Laboratory data

As measured, C10H4Cl2N2S (P-1, Z = 2, 299 K, diffraction) is found to have a cell volume V of 503.5 Å³.

La6FeBr10 (P41, 68 atoms per cell, 293 K, diffraction) was studied experimentally, and its cell volume V equals 2046 Å³.

As measured, CaSiO3 (C2/c, Z = 24, diffraction) is found to have a cell volume V of 1594 Å³.

As measured, Rb2Hg2PdCl8 (C2/m, 26 atoms per cell, diffraction) is found to have a cell volume V of 724.2 Å³.

As measured, SnTa3 (A15, Pm-3n, Z = 2, low state of order) is found to have a cell volume V of 146.9 Å³.

V2HgO6 (Pbca, Z = 4, 293 K, diffraction) was studied experimentally, and its cell volume V equals 420.9 Å³.

CuH2Pb2I3O2 (Fddd, 320 atoms per cell, 298 K, diffraction) was studied experimentally, and its cell volume V equals 7274 Å³.

As measured, Fe3Al (BiF3 type (D03), Fm-3m, 16 atoms per cell) is found to have a cell volume V of 194.3 Å³.